Simulation summary

Within DFT (PBEsol), Al₂ScN₃ [No. 156] (+3% [0001] uniaxial strain) is found to have a C33 of 353.3 GPa, a C44 of 19.89 GPa, a strain energy Es of 10.59 meV atom⁻¹, a uniaxial stress (+ tensile, − compressive) of 9.837 GPa and an isotropic Poisson ratio (VRH) of 0.346.
Within DFT (PBEsol), wurtzite zinc sulphide [No. 186] is found to have a C33 of 148.0 GPa, a C44 of 28.34 GPa, an isotropic Poisson ratio (VRH) of 0.312, a polycrystalline P-wave velocity of 5.424 km s⁻¹, a polycrystalline shear wave velocity of 2.835 km s⁻¹ and a Debye temperature from elastic wave velocities of 352.4 K. In the lab, it shows a C33 of 140 GPa (single crystal, ultrasonic), a C44 of 28.6 GPa and a Poisson's ratio of 0.31 (single crystal). In the lab, ZnS (F-43m) shows a transverse speed of sound of 2.776 km/s (295 K, Voigt-Reuss-Hill average of measured elastic constants) and a Debye temperature of 339 K (calorimetric, low-temperature heat capacity). In the lab, ZnS (sphalerite, F-43m) shows a longitudinal speed of sound of 5.38 km/s.
Within r2SCAN meta-GGA, Mo₃Ta₂ [No. 166] is found to have a C33 of 333.2 GPa, a C44 of 125.1 GPa, a ħω_p (directional average) of 6.250 eV, a Drude ħω_p (ab-plane component) of 6.478 eV, a bare c-axis plasma frequency ωp,c of 5.766 eV and a directionally averaged resistivity–mean free path product of 9.789 10⁻¹⁶ Ω m².
Within DFT (PBEsol), Al₂GaScN₄ [No. 111] ((001) in-plane biaxial strain of +3.6%) is found to have a C33 of 176.1 GPa, a C44 of 116.3 GPa, a strain energy Es of 15.86 meV atom⁻¹, a mean in-plane stress σ∥ (positive = tensile) of 5.769 GPa, an isotropic Poisson ratio (VRH) of 0.309 and a polycrystalline P-wave velocity of 8.106 km s⁻¹.
Within DFT (PBE), GaInAg₂O₄ [No. 187] is found to have a C33 of 328.0 GPa and a C44 of 13.73 GPa.
Within DFT (PBEsol), wurtzite ZnSe [P63mc] is found to have a C33 of 124.3 GPa, a C44 of 23.33 GPa, an isotropic Poisson ratio (VRH) of 0.312, a polycrystalline P-wave velocity of 4.390 km s⁻¹, a polycrystalline shear wave velocity of 2.293 km s⁻¹ and a Debye temperature from elastic wave velocities of 270.9 K. When ZnSe (F-43m) is measured, the longitudinal speed of sound is 4.27 km/s (298 K), the transverse speed of sound is 2.46 km/s and the Debye temperature is 273 K. When ZnSe (zinc blende, F-43m) is measured, the Poisson's ratio is 0.28.
Within DFT (PBEsol), Mo₃HfN₄ [No. 187] is found to have a C33 of 543.5 GPa, a C44 of 103.0 GPa, an isotropic Poisson ratio (VRH) of 0.322, a polycrystalline P-wave velocity of 6.985 km s⁻¹, a polycrystalline shear wave velocity of 3.582 km s⁻¹ and a Debye temperature from elastic wave velocities of 550.5 K.
InAlZnSe₄ [No. 82] was studied in DFT (PBEsol), where its C33 equals 55.99 GPa, its C44 equals 27.08 GPa, its highest Γ-point phonon frequency of the simulation cell equals 359.4 cm⁻¹, its ΔH_mix relative to ZnIn₂Se₄ (I4̄) and ZnAl₂Se₄ (I4̄) equals 0.723 meV atom⁻¹, its isotropic Poisson ratio (VRH) equals 0.267 and its polycrystalline P-wave velocity equals 3.681 km s⁻¹.
ε-zirconium dihydride was studied in DFT (PBEsol), where its C33 equals 158.7 GPa, its C44 equals 39.82 GPa, its isotropic Poisson ratio (VRH) equals 0.380, its polycrystalline P-wave velocity equals 5.737 km s⁻¹, its polycrystalline shear wave velocity equals 2.528 km s⁻¹ and its Debye temperature from elastic wave velocities equals 409.7 K.
TiZrVN₃ [No. 107] was studied in DFT (PBEsol), where its C33 equals 515.2 GPa, its C44 equals 118.7 GPa, its isotropic Poisson ratio (VRH) equals 0.263, its polycrystalline P-wave velocity equals 8.742 km s⁻¹, its polycrystalline shear wave velocity equals 4.957 km s⁻¹ and its Debye temperature from elastic wave velocities equals 760.3 K.
Within DFT (PBEsol), TaAgCo2 [P4/mmm] is found to have a C33 of 317.1 GPa, a C44 of 150.2 GPa, an isotropic Poisson ratio (VRH) of 0.297, a polycrystalline P-wave velocity of 5.405 km s⁻¹, a polycrystalline shear wave velocity of 2.903 km s⁻¹ and a Debye temperature from elastic wave velocities of 409.4 K.
Within DFT (PBEsol), TiZr2NbN4 [P-6m2] is found to have a C33 of 581.6 GPa, a C44 of 116.0 GPa, an isotropic Poisson ratio (VRH) of 0.272, a polycrystalline P-wave velocity of 8.196 km s⁻¹, a polycrystalline shear wave velocity of 4.587 km s⁻¹ and a Debye temperature from elastic wave velocities of 687.7 K.
B₂NP [No. 115] was studied in DFT (PBEsol), where its C33 equals 504.8 GPa, its C44 equals 248.2 GPa, its isotropic Poisson ratio (VRH) equals 0.146, its Vickers hardness HV from an empirical formula equals 32.40 GPa, its polycrystalline P-wave velocity equals 12.69 km s⁻¹ and its polycrystalline shear wave velocity equals 8.173 km s⁻¹.
HfSiO [No. 129] was studied in DFT (PBEsol), where its C33 equals 466.6 GPa, its C44 equals 100.3 GPa, its isotropic Poisson ratio (VRH) equals 0.243, its polycrystalline P-wave velocity equals 5.998 km s⁻¹, its polycrystalline shear wave velocity equals 3.496 km s⁻¹ and its Debye temperature from elastic wave velocities equals 494.8 K.
HfZrN₂ [No. 187] was studied in DFT (PBEsol), where its C33 equals 557.3 GPa, its C44 equals 125.3 GPa, its ħω_p (directional average) equals 5.046 eV, its Drude ħω_p (ab-plane component) equals 3.557 eV, its bare c-axis plasma frequency ωp,c equals 7.147 eV and its directionally averaged resistivity–mean free path product equals 13.11 10⁻¹⁶ Ω m².
Within DFT-LDA, KLaO2 [R-3m] is found to have a C33 of 99.78 GPa, a C44 of 28.83 GPa, an isotropic Poisson ratio (VRH) of 0.278, a polycrystalline P-wave velocity of 5.186 km s⁻¹, a polycrystalline shear wave velocity of 2.878 km s⁻¹ and a Debye temperature from elastic wave velocities of 367.2 K.
RuWTa₂ [No. 123] was studied in DFT (PBEsol), where its C33 equals 452.5 GPa, its C44 equals 97.78 GPa, its ħω_p (directional average) equals 4.257 eV, its Drude ħω_p (ab-plane component) equals 4.356 eV, its bare c-axis plasma frequency ωp,c equals 4.051 eV and its directionally averaged resistivity–mean free path product equals 15.86 10⁻¹⁶ Ω m².
AlScN₂ [No. 160] was studied in DFT (PBEsol), where its C33 equals 333.2 GPa, its C44 equals 31.03 GPa, its isotropic Poisson ratio (VRH) equals 0.348, its polycrystalline P-wave velocity equals 8.471 km s⁻¹, its polycrystalline shear wave velocity equals 4.089 km s⁻¹ and its Debye temperature from elastic wave velocities equals 592.0 K.
hexagonal titanium diboride was studied in DFT (PBEsol), where its C33 equals 473.8 GPa, its C44 equals 275.2 GPa, its isotropic Poisson ratio (VRH) equals 0.121, its polycrystalline P-wave velocity equals 11.67 km s⁻¹, its polycrystalline shear wave velocity equals 7.665 km s⁻¹ and its Debye temperature from elastic wave velocities equals 1230 K. As measured, TiB2 (P6/mmm) has a C33 of 440 GPa (hexagonal, single crystal, 298 K), a C44 of 250 GPa (single crystal), a Poisson's ratio of 0.1063, a longitudinal speed of sound of 10.91 km/s (typical polycrystalline ceramic, density 4.48 g/cm3), a transverse speed of sound of 7431 m/s (ceramic) and a Debye temperature of 820 K (calorimetric, low temperature, acoustic modes only convention, low-temperature heat capacity).
Within DFT (PBEsol), InBP₂ [No. 156] is found to have a C33 of 259.3 GPa, a C44 of 40.29 GPa, an isotropic Poisson ratio (VRH) of 0.290, a Vickers hardness HV from an empirical formula of 6.478 GPa, a polycrystalline P-wave velocity of 5.744 km s⁻¹ and a polycrystalline shear wave velocity of 3.123 km s⁻¹.
Within DFT (PBEsol), tetragonal LaVO4 [I41/amd] is found to have a C33 of 296.9 GPa, a C44 of 34.36 GPa, an isotropic Poisson ratio (VRH) of 0.364, a polycrystalline P-wave velocity of 5.886 km s⁻¹, a polycrystalline shear wave velocity of 2.721 km s⁻¹ and a Debye temperature from elastic wave velocities of 370.6 K.
Within DFT (PBEsol), AlB2-type scandium diboride is found to have a C33 of 388.6 GPa, a C44 of 194.4 GPa, an isotropic Poisson ratio (VRH) of 0.120, a polycrystalline P-wave velocity of 11.24 km s⁻¹, a polycrystalline shear wave velocity of 7.383 km s⁻¹ and a Debye temperature from elastic wave velocities of 1123 K. As measured, it has a Debye temperature of 550 K (calorimetric, low temperature, acoustic modes only convention, low-temperature heat capacity).
YKS₂ [No. 166] was studied in DFT (PBEsol), where its C33 equals 77.56 GPa, its C44 equals 28.96 GPa, its isotropic Poisson ratio (VRH) equals 0.236, its polycrystalline P-wave velocity equals 5.238 km s⁻¹, its polycrystalline shear wave velocity equals 3.077 km s⁻¹ and its Debye temperature from elastic wave velocities equals 347.5 K.
YScIn2N4 [P4mm] was studied in DFT (PBEsol), where its C33 equals 299.8 GPa, its C44 equals 119.8 GPa, its isotropic Poisson ratio (VRH) equals 0.246, its polycrystalline P-wave velocity equals 6.889 km s⁻¹, its polycrystalline shear wave velocity equals 3.998 km s⁻¹ and its Debye temperature from elastic wave velocities equals 565.9 K.